PBEsol gives Cs4SeTe [P4/mmm] a lowest Γ-point phonon frequency excluding acoustic modes (imaginary reported as negative) of 37.17 cm⁻¹, a mean high-frequency relative permittivity of 3.676 and a mean long-wavelength refractive index of 1.917.
HSE06+SOC gives tetragonal AgIn5Te8 [P-42m] a Seebeck coefficient along a at zero doping and T = 600 K of -472 μV/K, a Seebeck coefficient along a at zero doping and T = 900 K of -336 μV/K, a Sc (undoped, 600 K) of -618 μV/K and a Sc (undoped, 900 K) of -501 μV/K.
r2SCAN predicts that Ta60Hf35N5 glass (remark: a learned potential made the glass; some cells are partly ordered; this method failed its lab check) has a κ_total(600 K) of 9.75 W m⁻¹ K⁻¹.
r2SCAN gives MgZnSi2P4 [I-4] an electric field gradient (EFG) Vzz at magnesium nuclei of 0.74 ×10²¹ V/m², a η of the EFG at Mg of 0.00, a magnitude of CQ(Mg) of 3.57 MHz, a highest nuclear quadrupole resonance frequency of magnesium of 1.07 MHz, an electric field gradient (EFG) Vzz at zinc nuclei of 2.49 ×10²¹ V/m² and a η of the EFG at Zn of 0.00.
PET-OMat-S (machine-learned potential) gives cubic BTaO4 [F-43m] a mean atomic volume of 18.7 Å^3/atom. Measurements on BTaO4 (I41/amd) find a volume of 8.82 Å³/atom (diffraction).
r2SCAN predicts that double perovskite Ba2YBiO6 [Fm-3m] has a magnetization M of 0.00 μB/atom.
r²SCAN+SOC gives conduction electrons in orthorhombic BaSrMgP2 [Cmc2_1] a thermopower at 900 K for a doping level of 1e+18 cm⁻³ of -558 μV/K, a thermopower at 900 K for a doping level of 1e+19 cm⁻³ of -362 μV/K, a thermopower at 900 K for a doping level of 1e+20 cm⁻³ of -183 μV/K and a thermopower at 900 K for a doping level of 1e+21 cm⁻³ of -90 μV/K.
r2SCAN predicts that Rb2Na2CmO4 [C2/m] has an average Bader charge of Rb of 0.79 e, an average Bader charge of Na of 0.84 e, an average Bader charge of Cm of 2.19 e and an average Bader charge of O of -1.37 e.
r2SCAN gives Hf6AgAs2 [P-62m] a DOS at the Fermi level (SOC included) of 0.63 per eV per atom.
r²SCAN+DMFT at 600 K with a fixed double counting, paramagnetic gives VCrRh2 [I4/mmm] (double counting: fixed, bands: r2scan, kelvin: 600) a DMFT-calculated electronic gap of the paramagnet of 0.0 eV, a maximum persistent local magnetic moment along one axis in the paramagnetic state (DMFT) of 1.29 μB and a largest unscreened (instantaneous) local moment along one axis within DMFT of 2.44 μB.
HSE06+SOC predicts that conduction electrons in tetragonal Na4OBr2 [I4/mmm] has a thermopower at 900 K for a doping level of 1e+18 cm⁻³ of -497 μV/K, a thermopower at 900 K for a doping level of 1e+19 cm⁻³ of -302 μV/K and a thermopower at 900 K for a doping level of 1e+20 cm⁻³ of -128 μV/K.
vdW-DF-cx predicts that orthorhombic Hf3GaN2 [Immm] has a DOS near EF (about ±0.2 eV) of 0.286 states/eV per atom.